Measurements on VO2 (P21/c) find a thermal conductivity of 3.5 W/(m K) (polycrystal, 99% dense, 295 K, laser flash).
Task: estimate the r2SCAN+U result for VO2(M1) (P21/c, monoclinic) (temperature: 300) (remark: without scattering by spins).
Answer: r2SCAN+U Boltzmann-transport lattice thermal conductivity κl along the highest-κ direction at room temperature 6.00 W/m-K, r2SCAN+U BTE mean phonon thermal conductivity at room temperature neglecting phonon-isotope scattering 5.46 W/m-K, r2SCAN+U phonon thermal conductivity in the a direction at room temperature from Boltzmann transport theory 5.92 W/m-K, κ_lat,b (300 K, BTE, r²SCAN+U) 5.07 W/m-K and phonon thermal conductivity in the c direction at room temperature from the BTE with r2SCAN+U force constants 5.35 W/m-K

Q: What does r2SCAN+U give for SnVO4 (P-421m) (temperature: 300) (remark: without scattering by spins)?
A: The r2SCAN+U Boltzmann-transport lattice thermal conductivity κl along the highest-κ direction at room temperature is 9.79 W/m-K, the r2SCAN+U BTE mean phonon thermal conductivity at room temperature neglecting phonon-isotope scattering is 9.26 W/m-K, the r2SCAN+U phonon thermal conductivity in the a direction at room temperature from Boltzmann transport theory is 8.87 W/m-K, the κ_lat,b (300 K, BTE, r²SCAN+U) is 8.87 W/m-K and the phonon thermal conductivity in the c direction at room temperature from the BTE with r2SCAN+U force constants is 9.79 W/m-K.